formula & space group & case & theory & remark & result & experimental value \\
\hline
K2NaGaO3 & Cmme & - & r2SCAN meta-GGA & - & calculated E_gap 3.4 eV & - \\
VCo2Si3 & R3m & (11-20) surface, 3.7 Å film & HSE06 hybrid DFT & - & average DOS within approximately ±0.2 eV of the Fermi level 0.340 states/eV per atom & - \\
AlZrMoS5 & R3m & - & r2SCAN meta-GGA & - & mean atomic volume 20 Å³/atom & - \\
magnesium hafnate (MgHfO3) & R-3, #148 & - & DD-r2SCANH with spin-orbit coupling & - & calculated E_gap 8.1 eV & - \\
Cd4TeSe3 & Pmm2, #25 & - & r2SCAN + SOC & The undoped crystal's own electrons and holes change the coefficient by 10 μV/K or more up to 10¹⁸ per cm³ at 900 K, and the second set's often at heavier doping and lower temperature too. Those values hang on the gap, and on giving electrons and holes the same relaxation time. r2SCAN usually makes a gap too narrow. HSE06 gives these bands a gap of 1.16 eV & Seebeck coefficient at zero doping and T = 600 K -464 uV/K; Seebeck coefficient at zero doping and T = 900 K -320 uV/K & - \\
Zr2V3Cr & R-3m & - & PET-OMat-S (machine-learned potential) & - & formation energy 0.0 eV/atom & - \\
BeSiO3 & Aem2 & - & HSEsol & - & net magnetization 0.0 Bohr magnetons per atom & - \\
NdFe2Al & Pmma, #51 & - & r2SCAN+rVV10 & - & bandwidth of hyperbolic dispersion 0.00 eV; C*ab 0.0; L* colour parameter 77; a* (CIE 1976 L*a*b*) 0.00; b* color value (+ yellow, − blue) 0.0; smallest principal plasma frequency ħω_p 2.72 eV & - \\
barium titanium trisulfide (BaTiS3) & P4mm, #99 & - & GGA-PBEsol & - & mean atomic volume 22 Å³/atom & BaTiS3 (P63/mmc): volume 22.92 Å³/atom (diffraction) \\
C8H12Br4Se & P-1, #2 & - & HSE06 hybrid DFT & - & calculated smallest direct gap 3.43 eV; calculated fundamental gap including spin–orbit effects 3.30 eV & - \\
Fd-3m LaMg2(100) on I4/mmm Ca4As2O(001) & - & - & r2SCAN+rVV10 & - & shortest interatomic distance across the interface 2.56 Å; interface dipole barrier 0.59 eV & - \\
K2Fe2TiO6 & C222_1, #20 & - & r2SCAN meta-GGA & - & net magnetization 0.0 Bohr magnetons per atom & - \\
Sc2Ti2O7 & C2/m, #12 & Sc 2p, reference: scandium, in space group 194 & r2SCAN meta-GGA & - & electron binding energy with the valence band edge Ev taken as zero 398.55 eV; shift in binding energy 0.25 eV; initial-state contribution to the core-level shift -2.40 eV; final-state contribution to the CLS 2.65 eV & - \\
Ni6ZnSb & P-6m2, #187 & - & r2SCAN meta-GGA & - & formation energy -0.1 eV/atom & - \\
LaSc4Ag5 & P4/mmm, #123 & - & r2SCAN meta-GGA & - & formation energy -0.3 eV/atom & - \\
tetragonal LaOBr(001)/tetragonal Ca4As2O(001) heterostructure & - & - & r2SCAN+rVV10 with HSE06 band edges & - & valence band offset ΔEv (positive if lower in Ca4As2O) -3.82 eV; conduction band offset ΔEc (positive if lower in Ca4As2O) -0.658 eV & - \\
CsGa7 & R-3m, #166 & - & r2SCAN meta-GGA & - & resistivity–mean free path product along the worst axis 213 ×10⁻¹⁶ Ω m² & - \\
TaPd5Ag2 & I4/mmm, #139 & - & r2SCAN meta-GGA & - & interband ε2 at 3 eV 19; interband ε2 at 5 eV 6.3 & - \\
SrZr(PO4)2 & P-1, #2 & conduction-band electrons & r2SCAN + SOC & The electrons are so heavy that they may hop rather than move in bands, which the calculation assumes & 300 K Seebeck coefficient when doped to 1e+18 carriers per cubic centimeter -729 uV/K; 300 K Seebeck coefficient when doped to 1e+19 carriers per cubic centimeter -531 uV/K; 300 K Seebeck coefficient when doped to 1e+20 carriers per cubic centimeter -333 uV/K; 300 K Seebeck coefficient when doped to 1e+21 carriers per cubic centimeter -145 uV/K & - \\
bismuth oxysulphide (Bi2O2S) & Pnnm, #58 & (100)-oriented surface, O termination above Bi and S & r2SCAN meta-GGA & - & surface energy σ 0.6 J m⁻² & - \\
Tl2AgInF6 & Fm-3m & - & r2SCAN meta-GGA & - & average net Bader charge per Tl atom 0.90 e; average net Bader charge per Ag atom 0.81 e; average net Bader charge per In atom 2.16 e; average net Bader charge per F atom -0.79 e & - \\
LiAsSe2 & Cc, #9 & - & HSE06 + SOC & - & Seebeck coefficient at zero doping and T = 600 K -468 uV/K; Seebeck coefficient at zero doping and T = 900 K -388 uV/K & - \\
Zr2NbAl & Cmcm, #63 & - & r2SCAN meta-GGA & - & shear modulus 41.7 GPa; Young's modulus (Y) 112 GPa; ν 0.34; calculated density 6.34 g cm⁻³; incompressibility K 118 GPa; elastic anisotropy index Aᵁ 0.40 & - \\
cubic Nb(110) on a rhombohedral LiTaO3(11-20) substrate & - & - & r2SCAN+rVV10 & this method failed a lab check: work of separation & ideal work of separation (W_sep) 2.43 J m⁻² & - \\
delafossite copper(I) gallium oxide & - & Mg replacing Ga, under the most favorable growth conditions for the defect & r2SCAN with HSE06 band edges & further charges may be stable & formation energy at the VBM for charge state -1 1.13 eV & - \\
CdBe3S3Se & Pmm2 & +1.5% uniaxial strain along [100] & DFT-LDA & - & mean atomic volume 17 Å³/atom & - \\
Mg4Sb2O9 & P-3c1 & Cl on O's site, site 12g at 0.03 0.35 0.91, in the growth that favours it most & r2SCAN with HSE06 band edges & further charges may be stable & formation energy (EF = Eg/2) 1.82 eV & - \\
lithium scandium tetrafluoride (LiScF4) & I4_1/a, #88 & - & r2SCAN meta-GGA & - & linear pressure coefficient of Eg 35.9 meV/GPa; calculated volumetric deformation potential of the energy gap -3.61 eV; calculated change in the smallest direct energy gap per unit volumetric strain -3.24 eV; incompressibility K 100 GPa & - \\
In2CS & I-42d, #122 & +4.5% uniaxial deformation along [110], cell otherwise fixed & r2SCAN meta-GGA & - & me* 0.08 m_e & - \\
FeIr3Ga2 & P4/mmm, #123 & - & PET-OMat-S (machine-learned potential) & - & isotropic shear modulus μ (Hill approximation) 74.61 GPa; Young's modulus E in the Hill approximation 201.5 GPa; c11 296.3 GPa; c12 179.3 GPa; c13 193.5 GPa; c33 300.2 GPa & - \\
CaFe2Si3 & Cmcm, #63 & - & r2SCAN meta-GGA & - & net magnetization 0.0 Bohr magnetons per atom & - \\
Gd3CI3 & P21/m & - & r2SCAN+rVV10 & - & K/G 1.39; longitudinal acoustic velocity 3.15 km s⁻¹; speed of sound (transverse waves) 1.91 km s⁻¹; mean sound speed 2.11 km s⁻¹; θD 205 K; κph,min 0.41 W/(m·K) & - \\